Computed values

With harmonic phonons in HSE06 (as a correction to r2SCAN's), we obtain for monoclinic Cu<sub>2</sub>ZnSiTe<sub>2</sub>Se<sub>2</sub> (space group C2) a phonon entropy at 298 K calculated with the HSE06 hybrid functional of 296.8 J/(mol K), a heat capacity at 298 K in the harmonic approximation (HSE06) of 187.2 J/(mol K), an ω<sub>upper</sub>/ω<sub>lower</sub> of the lowest phonon gap (HSE06, 1 if none) of 1.77, an ω<sub>max</sub>(Γ) (HSE06, no LO-TO splitting) of 397 cm^-1, a minimum phonon frequency ω<sub>min</sub> from the HSE06 hybrid functional (negative if imaginary, otherwise 0) of 0 cm^-1 and a lowest zone-center optical phonon frequency (HSE06, imaginary shown as negative) of 60 cm^-1.

With harmonic phonons in HSE06 (with PBEsol+U's Born charges), we obtain for monoclinic Ti<sub>2</sub>Si<sub>2</sub>O<sub>7</sub> (space group C2/m) a phonon entropy at 298 K calculated with the HSE06 hybrid functional of 160 J/(mol K), a heat capacity at 298 K in the harmonic approximation (HSE06) of 180 J/(mol K), an ω<sub>upper</sub>/ω<sub>lower</sub> of the lowest phonon gap (HSE06, 1 if none) of 1.16, an ω<sub>max</sub>(Γ) (HSE06, no LO-TO splitting) of 1184 cm^-1, a minimum phonon frequency ω<sub>min</sub> from the HSE06 hybrid functional (negative if imaginary, otherwise 0) of 0 cm^-1 and a lowest zone-center optical phonon frequency (HSE06, imaginary shown as negative) of 134 cm^-1.

Calculations on La<sub>2</sub>Zr<sub>2</sub>O<sub>7</sub> pyrochlore with harmonic phonons in HSE06 (as a correction to r2SCAN's) yield a phonon entropy at 298 K calculated with the HSE06 hybrid functional of 245 J/(mol K), a heat capacity at 298 K in the harmonic approximation (HSE06) of 221 J/(mol K), an ω<sub>upper</sub>/ω<sub>lower</sub> of the lowest phonon gap (HSE06, 1 if none) of 1.17, an ω<sub>max</sub>(Γ) (HSE06, no LO-TO splitting) of 747 cm^-1, a minimum phonon frequency ω<sub>min</sub> from the HSE06 hybrid functional (negative if imaginary, otherwise 0) of 0 cm^-1 and a lowest zone-center optical phonon frequency (HSE06, imaginary shown as negative) of 47 cm^-1.

Calculations on wurtzite CdO with HSE06, harmonic yield a phonon entropy at 298 K calculated with the HSE06 hybrid functional of 57.0 J/(mol K), an ω<sub>upper</sub>/ω<sub>lower</sub> of the lowest phonon gap (HSE06, 1 if none) of 1.66, an ω<sub>max</sub>(Γ) (HSE06, no LO-TO splitting) of 456 cm^-1, a minimum phonon frequency ω<sub>min</sub> from the HSE06 hybrid functional (negative if imaginary, otherwise 0) of 0 cm^-1, a lowest zone-center optical phonon frequency (HSE06, imaginary shown as negative) of 63 cm^-1 and an average phonon frequency (HSE06) of 256 cm^-1. When CdO (fcc, Fm-3m) is measured, the standard entropy is 54.8 J/(mol K) (298 K). When CdO (rocksalt, Fm-3m) is measured, the highest zone-centre phonon is 262 cm⁻¹ (infrared measurements).